Compound	Symmetry	System	Theory	Remark	Result	experimental value
C31H32BrN3O3	P1	-	r2SCAN+rVV10	-	elastic modulus c45 1.2 GPa; elastic modulus c46 0.6 GPa; elastic modulus c56 0.4 GPa	-
I41/a BaMoO4 (001)/P4mm PbTiO3 (100) junction	-	-	r2SCAN+rVV10	-	interface separation energy 1.14 J m⁻²; minimum distance across the interface d_min 2.18 Å; interfacial dipole energy -0.657 eV	-
NbV2W2	R-3m, no. 166	-	DFT-r2SCAN	-	⟨ε_2^inter⟩ (800–2500 nm) 52	-
I-42m Ag2BaGeS4 (100)/I222 Ag2BaSnS4 (010) heterojunction	-	-	r2SCAN+rVV10 with HSE06 band edges	-	VBO (Ag2BaGeS4 relative to Ag2BaSnS4) -0.123 eV; CBO (Ag2BaGeS4 relative to Ag2BaSnS4) 0.183 eV	-
Ni2RuInB	P4/mmm	-	DFT-r2SCAN	-	spectral width of the indefinite-permittivity range 0.00 eV; ⟨ε_2^inter⟩ (800–2500 nm) 32	-
TaWMo2C4	P3m1, no. 156	-	DFT-r2SCAN	-	volume 11 Å³/atom	-
amorphous La60Ti25Zr10Si5 oxide	-	-	r2SCAN+rVV10	a learned potential made the glass	c_v (harmonic, 100 K) 0.185 J/g·K; c_v (harmonic, 150 K) 0.268 J/g·K; c_v (harmonic, 200 K) 0.328 J/g·K; c_v (harmonic, 250 K) 0.371 J/g·K; c_v (harmonic, 300 K) 0.401 J/g·K; c_v (harmonic, 400 K) 0.439 J/g·K	-
PbAg2GeO4	I222, no. 23	-	vdW-DF-C09	-	m_h* (harmonic average over directions) 0.861 m_0	-
PbWO4	I41/a	on the lattice of CaWO4	ωB97X	-	theoretical energy gap 8.3 eV	unstrained PbWO4 (I41/a): optical gap = 4.3 eV (exciton peak from polarized reflectivity)
MoS2	R3m, no. 160	-	r2SCAN+rVV10	-	layer thickness d (between outermost atomic centres) 3.11 Å; layer strain upon isolation from the bulk 0.0 %; repeat distance per layer in the bulk 6.19 Å; shortest interlayer contact 3.59 Å	-
Th2N2Te	I4/mmm	-	rev-vdW-DF2	-	ΔE_f -1.9 eV per atom	-
Ni2Si	Pnma, no. 62	-	DFT (LDA)	-	isotropic shear modulus 73.2 GPa; orientation-averaged Young's modulus 199 GPa; isotropic Poisson ratio ν 0.359; elastic constant C11 286 GPa; elastic constant C12 179 GPa; elastic constant C13 172 GPa	Young's modulus = 160.88 GPa
K4VF6	R-3c, no. 167	-	r2SCAN+U	-	d_NN(V–F) 2.10 Å; d_NN(K–F) 2.57 Å	-
SrLaAg2Ge2	P-3m1	-	MS-PBEl	-	ΔE_f -0.6 eV per atom	-
Sr3Ag5	R-3m	-	r2SCAN+rVV10	-	volume 28 Å³/atom	-
LaRu2Al10	Cmcm, no. 63	-	DFT-r2SCAN	-	intensity reflection coefficient at 450 nm 58 %; intensity reflection coefficient at 550 nm 59 %; intensity reflection coefficient at 633 nm 60 %; intensity reflection coefficient at 650 nm 59 %	-